Simulation summary

Sr$_2$YPt$_4$In$_3$ (P$\bar{4}$m2, tetragonal) by DFT-r2SCAN -> absorption cross section per unit volume of a small sphere in water from 400 to 700 nm 26 μm²/μm³, absorption cross section per unit volume of a small sphere in water from 700 to 1350 nm 6.5 μm²/μm³
SrMg$_2$BiSb (P3m1, trigonal) by r2SCAN+rVV10 and r2SCAN -> electron Fröhlich parameter α$_e$ 0.630, binding energy of the electron polaron 15 meV, polaron effective mass m*$_p$ (electron) 0.36 mₑ, Fröhlich polaron coupling constant for holes 0.582, stabilisation energy of the hole polaron 13 meV, hole polaron effective mass 0.44 mₑ
TiFe$_2$Pt$_8$ (C2/m, monoclinic) by DFT-r2SCAN -> local magnetic moment on Ti -0.23 μ_B, local magnetic moment on Fe 3.42 μ_B
D019 Fe$_3$Sn (P6$_3$/mmc, hexagonal) by DFT-r2SCAN -> volume 14.2 Å³ per atom; vs measured: volume = 13.98 Å³/atom (diffraction)
Rb$_6$H$_2$I$_3$Br (C2/m, monoclinic) by r2SCAN+rVV10 -> minimum Rb–H interatomic distance 3.17 angstrom, minimum Rb–Br interatomic distance 3.38 angstrom, minimum Rb–I interatomic distance 3.51 angstrom
Nb$_7$Co$_6$ μ phase, point defect $\mathrm{Va_{Co}}$[0], Co-rich by DFT-r2SCAN -> formation energy before relaxation 2.26 eV, change in total magnetization 0.5 μ_B
Pd$_2$Cu$_2$P (Ccc2, orthorhombic) by DFT-r2SCAN -> minimum Cu–P interatomic distance 2.29 angstrom, minimum Pd–P interatomic distance 2.36 angstrom
LaCuOS (P4/nmm), Zr on La's site, in the growth that favours it most by r2SCAN with HSE06 band edges -> formation energy (E$_F$ = E$_g$/2) 1.44 eV